Laboratory data

As measured, TiPbO3 (P4mm, Z = 1, 90 K, diffraction) is found to have a unit-cell volume of 63.28 Å³. As measured, Be13Y (D2_3, Fm-3c, Z = 8) is found to have a unit-cell volume of 1074 Å³. FeP (orthorhombic MnP-type, Pnma, Z = 4, Pnma setting, powder X-ray diffraction) was studied experimentally, and its unit-cell volume equals 93.82 Å³. As measured, Ba2ZnS3 (Pnma, Z = 4, diffraction) is found to have a unit-cell volume of 641.7 Å³. As measured, PrB2C2 (P4/mbm, Z = 2, diffraction) is found to have a unit-cell volume of 110.7 Å³. TmRh4Ge2 (Pnma, Z = 4, X-ray diffraction) was studied experimentally, and its unit-cell volume equals 428 Å³. AlAs (sphalerite, F-43m, Z = 4, 300 K) was studied experimentally, and its unit-cell volume equals 182 Å³. As measured, C7H8BBrO3 (P-1, 40 atoms per cell, 296 K, diffraction) is found to have a unit-cell volume of 441.6 Å³. As measured, Tl2Ba2Ca3Cu4O12 (I4/mmm, Z = 2) is found to have a unit-cell volume of 626.5 Å³. AsH7C4S2O2 (Fdd2, Z = 16, 122 K, diffraction) was studied experimentally, and its unit-cell volume equals 2759 Å³. YNiAl (hexagonal ZrNiAl type, P-62m, Z = 3, 300 K, powder XRD) was studied experimentally, and its unit-cell volume equals 165.3 Å³. As measured, Na2MgAlF7 (Ima2, Z = 4, diffraction) is found to have a unit-cell volume of 512 Å³. RhB (hexagonal, P63/mmc, 4 atoms per cell) was studied experimentally, and its unit-cell volume equals 40.05 Å³. As measured, Cd(CN)2 (P-43m, Z = 2) is found to have a unit-cell volume of 250.6 Å³. K2Mn3V2H2O10 (C2/m, Z = 2, 293 K, diffraction) was studied experimentally, and its unit-cell volume equals 487.5 Å³. Bi2Sr2Ca2Cu3O10 (Bi-2223, I4/mmm, 38 atoms per cell) was studied experimentally, and its unit-cell volume equals 535.7 Å³. As measured, BN (hexagonal, P63/mmc, 4 atoms per cell) is found to have a unit-cell volume of 35.99 Å³. TbNi9In2 (YNi9In2 type, P4/mbm, 24 atoms per cell) was studied experimentally, and its unit-cell volume equals 325.1 Å³. As measured, SrF2 (cubic, Fm-3m, 12 atoms per cell, X-ray powder diffraction) is found to have a unit-cell volume of 195.5 Å³. As measured, InSe (rhombohedral, R3m, hexagonal axes, 12 atoms per cell, X-ray diffraction) is found to have a unit-cell volume of 346.7 Å³. As measured, H8C3N2O (P21212, 28 atoms per cell, 100 K, diffraction) is found to have a unit-cell volume of 243.9 Å³. YBaCuFeO5 (P4mm, Z = 1) was studied experimentally, and its unit-cell volume equals 113.8 Å³. As measured, K2MnF6 (P63mc, Z = 2) is found to have a unit-cell volume of 264.3 Å³. As measured, Yb2Sn2O7 (Fd-3m, 88 atoms per cell, experimental value quoted from Denisova et al.) is found to have a unit-cell volume of 1095 Å³. As measured, Ca2B5H2ClO10 (P1, 60 atoms per cell, diffraction) is found to have a unit-cell volume of 614.8 Å³. K2SnCl6 (K2PtCl6 type (J1_1), Fm-3m, Z = 4) was studied experimentally, and its unit-cell volume equals 997 Å³. CO (α, P213, Z = 4, solid, below 61.5 K) was studied experimentally, and its unit-cell volume equals 178.5 Å³. As measured, CrRhO3 (R-3, hexagonal axes, Z = 6) is found to have a unit-cell volume of 301.8 Å³. As measured, EuBr2 (tetragonal, P4/n, 30 atoms per cell) is found to have a unit-cell volume of 949 Å³. As measured, SrP (P-62m, 12 atoms per cell, diffraction) is found to have a unit-cell volume of 337.6 Å³. LaBr3 (Y(OH)3 type, P63/m, 8 atoms per cell) was studied experimentally, and its unit-cell volume equals 248.1 Å³. SrGa4 (I4/mmm, Z = 2, diffraction) was studied experimentally, and its unit-cell volume equals 211.9 Å³.